Calculated properties

lithium permanganate (LiMnO4) in No. 63, at a temperature of 300 K / r²SCAN / lattice thermal conductivity κL in the a direction 2.4 W m⁻¹ K⁻¹ / κph ∥ b 1.6 W m⁻¹ K⁻¹ / κph ∥ c 1.2 W m⁻¹ K⁻¹
orthorhombic NbSrO3, at a temperature of 600 K / r²SCAN (remark: metallic, and in good metals electrons carry most of the heat; by r2SCAN, their part is 67 W/(m K) at 300 K; the lattice part leaves out scattering by electrons, so may be too high) / lattice heat conductivity 2.6 W m⁻¹ K⁻¹ / phonon thermal conductivity of the isotopically pure crystal 2.6 W m⁻¹ K⁻¹ / polycrystalline lattice thermal conductivity (100 nm grain size) 2.4 W m⁻¹ K⁻¹ / phonon thermal diffusivity 0.87 mm²/s / isochoric heat capacity Cv 2.98 MJ/(m³ K) / specific-heat-weighted anharmonic phonon linewidth in percent of frequency 5.1
CoY2GeO6 in No. 14, at a temperature of 600 K / r2SCAN+U / lattice heat conductivity 3.4 W m⁻¹ K⁻¹ / phonon thermal conductivity of the isotopically pure crystal 3.4 W m⁻¹ K⁻¹ / polycrystalline lattice thermal conductivity (100 nm grain size) 2.9 W m⁻¹ K⁻¹ / phonon thermal diffusivity 0.99 mm²/s / isochoric heat capacity Cv 3.49 MJ/(m³ K) / specific-heat-weighted anharmonic phonon linewidth in percent of frequency 4.6
Sr2CaO3 in P-3m1, at 300 K / r²SCAN / lattice thermal conductivity κL in the a direction 7.6 W m⁻¹ K⁻¹ / κph ∥ b 7.6 W m⁻¹ K⁻¹ / κph ∥ c 7.5 W m⁻¹ K⁻¹
maricite-type sodium iron(II) phosphate, at a temperature of 300 K / r2SCAN+U / lattice heat conductivity 3.4 W m⁻¹ K⁻¹ / phonon thermal conductivity of the isotopically pure crystal 3.5 W m⁻¹ K⁻¹ / polycrystalline lattice thermal conductivity (100 nm grain size) 2.9 W m⁻¹ K⁻¹ / phonon thermal diffusivity 1.4 mm²/s / isochoric heat capacity Cv 2.54 MJ/(m³ K) / specific-heat-weighted anharmonic phonon linewidth in percent of frequency 2.6
lithium magnesium nitride (LiMgN) in No. 62, at a temperature of 300 K / r²SCAN / lattice thermal conductivity κL in the a direction 9.3 W m⁻¹ K⁻¹ / κph ∥ b 9.9 W m⁻¹ K⁻¹ / κph ∥ c 11 W m⁻¹ K⁻¹
MnNa5O4 in No. 31, at a temperature of 300 K / r2SCAN+U / lattice thermal conductivity κL in the a direction 2.4 W m⁻¹ K⁻¹ / κph ∥ b 1.9 W m⁻¹ K⁻¹ / κph ∥ c 1.9 W m⁻¹ K⁻¹
lanthanum oxyselenide (La2O2Se) in No. 194, at a temperature of 600 K / r²SCAN / lattice heat conductivity 4.2 W m⁻¹ K⁻¹ / phonon thermal conductivity of the isotopically pure crystal 4.3 W m⁻¹ K⁻¹ / polycrystalline lattice thermal conductivity (100 nm grain size) 3.2 W m⁻¹ K⁻¹ / phonon thermal diffusivity 2.2 mm²/s / isochoric heat capacity Cv 1.92 MJ/(m³ K) / specific-heat-weighted anharmonic phonon linewidth in percent of frequency 3.9
In2NiGeO6 in No. 146, at a temperature of 300 K / r2SCAN+U / lattice thermal conductivity κL in the a direction 11 W m⁻¹ K⁻¹ / κph ∥ b 11 W m⁻¹ K⁻¹ / κph ∥ c 10 W m⁻¹ K⁻¹
Sc2InIrO8 in Cmmm, at 300 K / r²SCAN / lattice thermal conductivity κL in the a direction 11 W m⁻¹ K⁻¹ / κph ∥ b 7.7 W m⁻¹ K⁻¹ / κph ∥ c 11 W m⁻¹ K⁻¹
lithium cadmium borate (LiCdBO3) in No. 174, at a temperature of 300 K / r²SCAN / lattice heat conductivity 7.1 W m⁻¹ K⁻¹ / phonon thermal conductivity of the isotopically pure crystal 7.3 W m⁻¹ K⁻¹ / polycrystalline lattice thermal conductivity (100 nm grain size) 4.7 W m⁻¹ K⁻¹ / phonon thermal diffusivity 2.8 mm²/s / isochoric heat capacity Cv 2.56 MJ/(m³ K) / specific-heat-weighted anharmonic phonon linewidth in percent of frequency 2.5
monocalcium ferrite (CaFe2O4) in No. 63, at a temperature of 300 K / r2SCAN+U / lattice thermal conductivity κL in the a direction 7.2 W m⁻¹ K⁻¹ / κph ∥ b 5.9 W m⁻¹ K⁻¹ / κph ∥ c 6.0 W m⁻¹ K⁻¹
LiYbF4 in I41/a, at 600 K / r²SCAN / lattice heat conductivity 2.7 W m⁻¹ K⁻¹ / phonon thermal conductivity of the isotopically pure crystal 2.7 W m⁻¹ K⁻¹ / polycrystalline lattice thermal conductivity (100 nm grain size) 2.2 W m⁻¹ K⁻¹ / phonon thermal diffusivity 0.80 mm²/s / isochoric heat capacity Cv 3.43 MJ/(m³ K) / specific-heat-weighted anharmonic phonon linewidth in percent of frequency 5.5
VAs2O7 in P21, at 300 K / r2SCAN+U / lattice heat conductivity 2.9 W m⁻¹ K⁻¹ / phonon thermal conductivity of the isotopically pure crystal 2.9 W m⁻¹ K⁻¹ / polycrystalline lattice thermal conductivity (100 nm grain size) 2.3 W m⁻¹ K⁻¹ / phonon thermal diffusivity 1.4 mm²/s / isochoric heat capacity Cv 2.13 MJ/(m³ K) / specific-heat-weighted anharmonic phonon linewidth in percent of frequency 2.2
stannite-type copper iron tin selenide, at a temperature of 300 K / r²SCAN / lattice thermal conductivity κL in the a direction 6.6 W m⁻¹ K⁻¹ / κph ∥ b 6.6 W m⁻¹ K⁻¹ / κph ∥ c 6.2 W m⁻¹ K⁻¹
SrMg2N2 in P-3m1, at 600 K / r²SCAN / lattice heat conductivity 5.1 W m⁻¹ K⁻¹ / phonon thermal conductivity of the isotopically pure crystal 5.1 W m⁻¹ K⁻¹ / polycrystalline lattice thermal conductivity (100 nm grain size) 3.7 W m⁻¹ K⁻¹ / phonon thermal diffusivity 1.8 mm²/s / isochoric heat capacity Cv 2.73 MJ/(m³ K) / specific-heat-weighted anharmonic phonon linewidth in percent of frequency 3.8
CuLaTe2 in No. 14, at a temperature of 300 K / r2SCAN+rVV10 / lattice thermal conductivity κL in the a direction 1.2 W m⁻¹ K⁻¹ / κph ∥ b 2.0 W m⁻¹ K⁻¹ / κph ∥ c 1.3 W m⁻¹ K⁻¹
AgCrZrS4 in Imma, at 300 K / r²SCAN / lattice heat conductivity 2.3 W m⁻¹ K⁻¹ / phonon thermal conductivity of the isotopically pure crystal 2.3 W m⁻¹ K⁻¹ / polycrystalline lattice thermal conductivity (100 nm grain size) 1.6 W m⁻¹ K⁻¹ / phonon thermal diffusivity 1.2 mm²/s / isochoric heat capacity Cv 1.83 MJ/(m³ K) / specific-heat-weighted anharmonic phonon linewidth in percent of frequency 3.2
PrHo3S6 in P21/m, at 300 K / r²SCAN / lattice heat conductivity 3.5 W m⁻¹ K⁻¹ / phonon thermal conductivity of the isotopically pure crystal 3.5 W m⁻¹ K⁻¹ / polycrystalline lattice thermal conductivity (100 nm grain size) 2.3 W m⁻¹ K⁻¹ / phonon thermal diffusivity 2.2 mm²/s / isochoric heat capacity Cv 1.63 MJ/(m³ K) / specific-heat-weighted anharmonic phonon linewidth in percent of frequency 1.8
CaNb2O3(PO4)2 in C2/c, at 600 K / r²SCAN / lattice thermal conductivity κL in the a direction 2.3 W m⁻¹ K⁻¹ / κph ∥ b 1.6 W m⁻¹ K⁻¹ / κph ∥ c 2.0 W m⁻¹ K⁻¹
V4S9Br4 in No. 129, at a temperature of 300 K / r2SCAN+rVV10 / lattice heat conductivity 1.7 W m⁻¹ K⁻¹ / phonon thermal conductivity of the isotopically pure crystal 1.7 W m⁻¹ K⁻¹ / polycrystalline lattice thermal conductivity (100 nm grain size) 1.2 W m⁻¹ K⁻¹ / phonon thermal diffusivity 1.1 mm²/s / isochoric heat capacity Cv 1.48 MJ/(m³ K) / specific-heat-weighted anharmonic phonon linewidth in percent of frequency 1.4
SrBaTe2 in No. 123, at a temperature of 300 K / r2SCAN+rVV10 / lattice thermal conductivity κL in the a direction 6.7 W m⁻¹ K⁻¹ / κph ∥ b 6.7 W m⁻¹ K⁻¹ / κph ∥ c 6.0 W m⁻¹ K⁻¹
NbPdCa2O6 in No. 11, at a temperature of 300 K / r²SCAN / lattice heat conductivity 5.2 W m⁻¹ K⁻¹ / phonon thermal conductivity of the isotopically pure crystal 5.2 W m⁻¹ K⁻¹ / polycrystalline lattice thermal conductivity (100 nm grain size) 3.9 W m⁻¹ K⁻¹ / phonon thermal diffusivity 1.9 mm²/s / isochoric heat capacity Cv 2.73 MJ/(m³ K) / specific-heat-weighted anharmonic phonon linewidth in percent of frequency 2.2
AlGeTe3 in P-31m, at 600 K / r2SCAN+rVV10 / lattice thermal conductivity κL in the a direction 2.5 W m⁻¹ K⁻¹ / κph ∥ b 2.5 W m⁻¹ K⁻¹ / κph ∥ c 0.53 W m⁻¹ K⁻¹
matlockite-type barium hydride chloride, at a temperature of 300 K / r²SCAN / lattice thermal conductivity κL in the a direction 4.1 W m⁻¹ K⁻¹ / κph ∥ b 4.1 W m⁻¹ K⁻¹ / κph ∥ c 2.5 W m⁻¹ K⁻¹
orthorhombic YFeO3 in Pnma, at 300 K / r2SCAN+U / lattice heat conductivity 5.7 W m⁻¹ K⁻¹ / phonon thermal conductivity of the isotopically pure crystal 5.7 W m⁻¹ K⁻¹ / polycrystalline lattice thermal conductivity (100 nm grain size) 3.9 W m⁻¹ K⁻¹ / phonon thermal diffusivity 2.0 mm²/s / isochoric heat capacity Cv 2.91 MJ/(m³ K) / specific-heat-weighted anharmonic phonon linewidth in percent of frequency 2.4
Nb2Cu3O8 in No. 2, at a temperature of 300 K / r²SCAN / lattice thermal conductivity κL in the a direction 3.9 W m⁻¹ K⁻¹ / κph ∥ b 2.9 W m⁻¹ K⁻¹ / κph ∥ c 4.0 W m⁻¹ K⁻¹; vs lab value: thermal conductivity 6.1 W/(m K) (polycrystal, 95% dense, 295 K, xenon flash)
MnCsP in No. 129, at a temperature of 300 K / r2SCAN+rVV10 / lattice heat conductivity 3.8 W m⁻¹ K⁻¹ / phonon thermal conductivity of the isotopically pure crystal 3.8 W m⁻¹ K⁻¹ / polycrystalline lattice thermal conductivity (100 nm grain size) 2.6 W m⁻¹ K⁻¹ / phonon thermal diffusivity 2.5 mm²/s / isochoric heat capacity Cv 1.48 MJ/(m³ K) / specific-heat-weighted anharmonic phonon linewidth in percent of frequency 1.1
GaCdCuS3 in No. 8, at a temperature of 600 K / r²SCAN / lattice heat conductivity 2.7 W m⁻¹ K⁻¹ / phonon thermal conductivity of the isotopically pure crystal 2.7 W m⁻¹ K⁻¹ / polycrystalline lattice thermal conductivity (100 nm grain size) 1.7 W m⁻¹ K⁻¹ / phonon thermal diffusivity 1.4 mm²/s / isochoric heat capacity Cv 1.96 MJ/(m³ K) / specific-heat-weighted anharmonic phonon linewidth in percent of frequency 5.7
K2SbB3O8 in No. 14, at a temperature of 600 K / r²SCAN / lattice heat conductivity 0.95 W m⁻¹ K⁻¹ / phonon thermal conductivity of the isotopically pure crystal 0.96 W m⁻¹ K⁻¹ / polycrystalline lattice thermal conductivity (100 nm grain size) 0.93 W m⁻¹ K⁻¹ / phonon thermal diffusivity 0.34 mm²/s / isochoric heat capacity Cv 2.80 MJ/(m³ K) / specific-heat-weighted anharmonic phonon linewidth in percent of frequency 6.1
Ba6Te5Se in C2/m, at 600 K / r2SCAN+rVV10 / lattice thermal conductivity κL in the a direction 2.4 W m⁻¹ K⁻¹ / κph ∥ b 2.2 W m⁻¹ K⁻¹ / κph ∥ c 2.4 W m⁻¹ K⁻¹
diopside (calcium magnesium disilicate) in No. 15, at a temperature of 300 K / r²SCAN / lattice thermal conductivity κL in the a direction 6.8 W m⁻¹ K⁻¹ / κph ∥ b 5.8 W m⁻¹ K⁻¹ / κph ∥ c 10 W m⁻¹ K⁻¹; vs lab value: thermal conductivity 4.95 W/(m K) (diopside, 298 K), thermal conductivity 5.38 W/(m K) (300 K)